First-principles data

DFT (PBE) gives V (Im-3m) (+1% uniaxial strain along [001]) a N(E) within ~0.2 eV of EF of 1.802 states/eV per atom, an average Fermi velocity of 3.877 10⁵ m/s, an intraband plasma frequency ωp (isotropic average) of 8.023 eV, a Drude ħω_p (ab-plane component) of 8.050 eV, a Drude plasma energy ħω_p along the c axis of 7.969 eV and a ρ × λ (directional average) of 3.515 10⁻¹⁶ Ω m². In experiments on unstrained V (Im-3m), the plasma energy is 5.16 eV (Drude fit by eye to infrared optical constants), the plasma energy is 5.2 eV and the plasma energy is 5.29 eV (from infrared Drude fit, optical).

DFT (PBE) gives TiAg2Al (P4mm) a N(E) within ~0.2 eV of EF of 0.610 states/eV per atom and an average Fermi velocity of 3.929 10⁵ m/s.

DFT (PBEsol) gives rock-salt YSe (Fm-3m) a N(E) within ~0.2 eV of EF of 0.495 states/eV per atom, an average Fermi velocity of 8.500 10⁵ m/s, a shear modulus (VRH average) of 34.50 GPa, an aggregate Young's modulus Y (VRH) of 91.47 GPa, an elastic modulus C11 of 218.0 GPa and an elastic modulus C12 of 22.14 GPa.

r2SCAN meta-GGA gives Pt a N(E) within ~0.2 eV of EF of 1.742 states/eV per atom, an average Fermi velocity of 4.294 10⁵ m/s, an intraband plasma frequency ωp (isotropic average) of 8.868 eV and a ρ × λ (directional average) of 3.584 10⁻¹⁶ Ω m². In the lab, it shows a plasma energy of 5.15 eV (fcc, optical).

r2SCAN meta-GGA gives Ti2TaC2N (P-3m1) a N(E) within ~0.2 eV of EF of 0.329 states/eV per atom.

PW91 gives Ag (-3% biaxial strain in the (001) plane, other dimensions held) a N(E) within ~0.2 eV of EF of 0.250 states/eV per atom, an average Fermi velocity of 14.55 10⁵ m/s, an intraband plasma frequency ωp (isotropic average) of 9.490 eV, a Drude ħω_p (ab-plane component) of 9.487 eV, a Drude plasma energy ħω_p along the c axis of 9.495 eV and a ρ × λ (directional average) of 8.063 10⁻¹⁶ Ω m². In experiments on unstrained Ag (Fm-3m), the plasma energy is 9.01 eV (Drude fit by eye to infrared optical constants), the plasma energy is 9.1 eV (Drude model parameter) and the plasma energy is 9 eV.

LDA (VWN) predicts that Mo2GeSi3 (Amm2) (remark: doubtful) has a N(E) within ~0.2 eV of EF of 0.102 states/eV per atom.

r2SCAN meta-GGA predicts that Au (Im-3m) has a N(E) within ~0.2 eV of EF of 0.279 states/eV per atom and an average Fermi velocity of 14.41 10⁵ m/s.